First-principles data

formula & space group & case & experimental value & method & directionally averaged linear coefficient of thermal expansion (CTE) at 300 K [×10⁻⁶ K⁻¹] & Grüneisen coefficient at a temperature of 300 K & Cp(300 K) [J/(mol K)] & S(298.15 K) [J/(mol K)] \\
\hline
diamond cubic Si & Fd-3m & at 2 GPa & Si (Fd-3m) at ambient pressure: Grüneisen parameter = 0.44 (298 K, heat capacity taken from Debye model, expansion and bulk modulus), standard entropy = 18.7 J/(mol K) (298.2 K, heat capacity integration); Si (cubic, Fd-3m) at ambient pressure: heat capacity = 19.7 J/(mol K) (300 K); Si (diamond structure, Fd-3m) at ambient pressure: linear thermal expansion coefficient = 2.6 10⁻⁶/K (298 K) & PET-OMAD-S (machine-learned potential) & 1.419 & 0.244 & 19.91 & 20.10 \\
B2 RuGa & - & - & - & PET-OMAD-S (machine-learned potential) & 10.53 & 2.227 & 48.04 & 65.08 \\
Al₂PN & P-4m2 & - & - & PET-OMAD-S (machine-learned potential) & 5.625 & 0.981 & 75.56 & 65.44 \\
CsCl-type ZrRu & - & - & - & PBEsol & 6.445 & 1.649 & 47.94 & 63.40 \\
ordered YCd₀.₇₅Hg₀.₂₅ & Im-3m & - & - & PBEsol & 12.93 & 1.543 & 51.18 & 93.64 \\
Be₃ZnSe₄ & P-43m & - & - & PET-OMAD-S (machine-learned potential) & 7.121 & 0.809 & 168.08 & 202.32 \\
ordered YSb₀.₇₅P₀.₂₅ & Pm-3m & - & - & PBEsol & 12.06 & 1.715 & 48.70 & 74.44 \\
antiperovskite Ca3NBi & Pm-3m & - & - & PET-OMAD-S (machine-learned potential) & 15.35 & 1.590 & 116.60 & 160.45 \\
cubic strontium chloride (SrCl2) & - & - & linear thermal expansion coefficient = 21 10⁻⁶/K (298 K), heat capacity = 18.07 cal/(mol K) (α, 298 K), standard entropy = 28 cal/(mol K) (298 K) & PET-OMAD-S (machine-learned potential) & 23.57 & 1.799 & 74.88 & 115.20 \\
ordered CdTe₀.₅S₀.₅ & Cm & - & - & PET-OMAD-S (machine-learned potential) & 4.611 & 0.487 & 47.80 & 85.28 \\
rock-salt NaBr & Fm-3m & - & linear thermal expansion coefficient = 41.8 10⁻⁶/K (cubic, single crystal), Grüneisen parameter = 1.697 (rock salt, 298 K), heat capacity = 51.38 J/(mol K) (298 K), standard entropy = 86.82 J/(mol K) (B1, 298 K) & PET-OMAD-S (machine-learned potential) & 40.61 & 1.655 & 51.54 & 86.74 \\
zinc-blende indium phosphide (InP) & - & - & linear thermal expansion coefficient = 4.75 10⁻⁶/K (288 to 923 K), Grüneisen parameter = 0.6 (high-temperature value, thermal expansion), heat capacity = 47.28 J/(mol K), standard entropy = 62.1 J/(mol K) (298.15 K, adiabatic calorimetry) & PBEsol & 4.327 & 0.587 & 45.30 & 64.62 \\
rock-salt NaF & Fm-3m & - & linear thermal expansion coefficient = 33.5 10⁻⁶/K (300 K), Grüneisen parameter = 1.57 (298.15 K, thermodynamic), heat capacity = 46.85 J/(mol K) (298 K), standard entropy = 51.3 J/(mol K) (villiaumite) & LDA & 26.31 & 1.527 & 45.98 & 47.54 \\
SrPd2As2 & Fmmm & - & SrPd2As2 (I4/mmm): heat capacity = 124 J/(mol K) (300 K, relaxation calorimetry) & PBEsol & 16.61 & 2.214 & 126.00 & 206.95 \\
L12 Ag3Au & Pm-3m & - & - & PET-OMAD-S (machine-learned potential) & 15.55 & 2.363 & 100.40 & 167.52 \\
Al & Fm-3m & - & linear thermal expansion coefficient = 23.9 10⁻⁶/K (298 to 373 K), Grüneisen parameter = 2.09 (standard conditions), heat capacity = 24 J/(mol K) (298 K, pure), standard entropy = 28.3 J/(mol K) (fcc, 298 K) & PET-OMAD-S (machine-learned potential) & 17.49 & 1.832 & 23.42 & 26.56 \\
C & Fd-3m & at 9 GPa & C (Fd-3m) at ambient pressure: linear thermal expansion coefficient = 1 10⁻⁶/K (293 K, selected literature value); C (diamond, Fd-3m) at ambient pressure: Grüneisen parameter = 1.1 (derived from expansion, compressibility and heat capacity), heat capacity = 6.1 J/(mol K) (298.15 K), standard entropy = 0.5829 cal/(mol K) (298 K) & PBEsol & 0.906 & 0.717 & 6.099 & 2.315 \\
LaSnPb₂ & P4/mmm & - & - & PBEsol & 17.32 & 2.032 & 103.44 & 208.16 \\
w-aluminum nitride (AlN) & - & - & linear thermal expansion coefficient = 5.7 10⁻⁶/K (hexagonal), heat capacity = 30.4 J/(mol K) (ceramic, 298 K, hot-pressed), standard entropy = 20.14 J/(mol K) (hexagonal, 298 K) & PET-OMAD-S (machine-learned potential) & 3.341 & 0.795 & 30.80 & 21.14 \\
ordered Hf₀.₅Ti₀.₅N & P4/mmm & - & - & PET-OMAD-S (machine-learned potential) & 5.500 & 1.491 & 38.58 & 38.46 \\
ordered Mg₃Sb₀.₅As₁.₅ & Cm & - & - & PET-OMAD-S (machine-learned potential) & 21.75 & 1.809 & 120.80 & 170.35 \\
CsCl-type LiAg & - & - & - & PBEsol & 31.78 & 1.929 & 47.36 & 67.44 \\
L12 PtAu₃ & Pm-3m & - & - & PBEsol & 12.15 & 2.912 & 102.04 & 181.24 \\
Tl₂Bi₂TeSe₃ & Cm & - & - & PET-OMAD-S (machine-learned potential) & 22.30 & 1.722 & 203.60 & 421.92 \\